Calculated properties

According to rev-vdW-DF2, ilmenite-type ZnSiO3 (space group R-3) has a volume of 9.2 Å³ per atom. When ZnSiO3 (C2/c) is measured, the volume is 11.05 Å³/atom (diffraction).

According to HSE06, a P–vacancy defect pair (P_Si–V_Si) in β-Si3N4 (remark: the host may rearrange around P_Si–v_Si(-2); P_Si–v_Si can rearrange into a lower defect; v_Si can rearrange into a lower defect) has a binding energy (positive if they attract) (P_Si(+1) + v_Si(-3) → P_Si–v_Si(-2)) of 2.30 eV.

At the r2SCAN level, SmNiZn (space group P-62m) shows a plasma frequency of 3.62 eV, a rms Fermi velocity of 3.64 ×10⁵ m/s, a resistivity times mean free path of 15.0 ×10⁻¹⁶ Ω m², a lowest plasma frequency of 3.05 eV, a highest plasma frequency of 4.56 eV and a resistivity times mean free path along best axis of 9.55 ×10⁻¹⁶ Ω m².

According to r2SCAN, La2MgZn4Si3 (space group P-4m2) has a states at the Fermi level of 0.21 per eV per atom.